Calculated properties

Ti3InN4 in Pm-3m, #221 by GFN1-xTB (tight binding) → volume per atom 8.5 Å3/atom
KLiSiF6 in P312 by r2SCAN, of the electrons alone, at long wavelengths → real part of the refractive index 1.336, optical anisotropy Δn 0.005
wurtzite AlN in P63mc, at 4 GPa by MEAM (force field) → volume per atom 10.3 Å3/atom [lab value: AlN (P63mc) at ambient pressure: volume = 10.43 Å³/atom (diffraction)]
LaZr3Si4 in Pm, #6, -2.25% biaxial strain parallel to (001), zero out-of-plane strain by DFT-PBEsol → calculated band gap 0.00 eV
ZrPtGe in Pnma, #62 by DFT (r2SCAN) → magnetic moment 0.00 μB/atom
potassium bromate (KBrO3) in R3m, #160 by DFT (r2SCAN) → magnetic moment 0.00 μB/atom
D019 Ni3Sn by DFT-PBEsol → calculated band gap 0.00 eV [lab value: band gap = 0 eV (a metal, no gap)]
K2NaInP2 in Ibam, #72 by hybrid DFT (HSE06) → calculated minimum direct energy gap 1.90 eV